DFT results

In2GaAlAs4 in I-4, No. 82 (in the unit cell of In2GaAlP4) was studied in HSE, where its computed band gap E_g equals 1.95 eV. PbHgBr4 in C2/m was studied in HSE, where its computed electronic band gap of a single layer equals 2.90 eV. Within r2SCAN+rVV10, Rb2TlAlAs2 in Ibam, No. 72 is found to have an As 4s electron count per atom (filled states) of 1.6, a barycentre of the filled part of the As 4s band referenced to the valence band edge E_v of -10.10 eV, an As 4p electron count per atom (filled states) of 4.1 and a barycentre of the filled part of the As 4p band referenced to the valence band edge E_v of -2.09 eV. Within r2SCAN+rVV10, Li2C6H4O8S2·2H2O in P-1, No. 2 is found to have a pressure coefficient of the highest-frequency mode of -20.9 cm-1/GPa, a mode Grüneisen parameter γ(ω_max) of -0.15, a lowest mode Grüneisen constant from 50 cm-1 upwards of -0.54 and a bulk modulus (K) of 25 GPa. Measurements on VTe2 (C2/m) find a volume of 24.47 Å³/atom (diffraction). CdI2-type VTe2 was studied in HSE06+D3(BJ), where its cell volume per atom equals 23.9 Å³/atom. Within r²SCAN, Nd3TaO7 in Cmcm, No. 63 is found to have an electron effective mass along [001] of 0.94 mₑ, an effective electron mass in the a direction of 18 mₑ and a b-axis electron effective mass of 43 mₑ. Within r²SCAN, Zr6Co2Rh in Immm, No. 71 is found to have a ħω_p of 1.96 eV, a Fermi velocity v_F (rms) of 1.97 ×10⁵ m/s, a bulk resistivity × electron mean free path of 27.3 ×10⁻¹⁶ Ω m², a lowest free-carrier plasma energy of 1.66 eV, a plasma frequency along the direction where it is highest of 2.29 eV and a product of bulk resistivity and mean free path (ρ_0λ) along the optimal axis of 21.5 ×10⁻¹⁶ Ω m². Sr on Y's site in cubic Y2O3 in Ia-3 (site 8a at 0 0 0, in the growth that favours it most) was studied in r2SCAN with HSE06 band edges (remark: further charges may be stable), where its defect formation energy at the valence band maximum (q = +1) equals 2.22 eV, its defect formation energy at the valence band maximum (q = 0) equals 1.79 eV and its defect formation energy at the valence band maximum (q = -1) equals 2.82 eV. PaPuSe4 in P4/mmm, No. 123 was studied in r2SCAN+rVV10, where its 6d-projected local density of states at the Fermi level per eV per protactinium atom equals 0.010, its 5f-projected local density of states at the Fermi level per eV per protactinium atom equals 0.43, its 6d-projected local density of states at the Fermi level per eV per plutonium atom equals 0.024, its 5f-projected local density of states at the Fermi level per eV per plutonium atom equals 0.15 and its 4p-projected local density of states at the Fermi level per eV per selenium atom equals 0.009. HfMoS4 in Pm, No. 6 was studied in HSE06+D3(BJ), where its lowest q = 0 optical phonon frequency ν_opt (minus sign if imaginary) equals 106.2 cm^-1. Within r²SCAN, Y3Ni4Ga2 in C2/m, No. 12 is found to have a principal component of the electric field gradient at the gallium site of 9.54 ×10²¹ V/m², a η_Q(Ga) of 0.22, a modulus of the gallium nuclear quadrupole coupling e²Qq/h of 39.5 MHz and a highest Ga NQR frequency of 19.9 MHz. Within r²SCAN, Ca3AgIn3 in C2/m is found to have a mean Bader atomic volume of calcium of 16.2 Å^3, a mean Bader atomic volume of silver of 30.0 Å^3 and a mean Bader atomic volume of indium of 39.4 Å^3.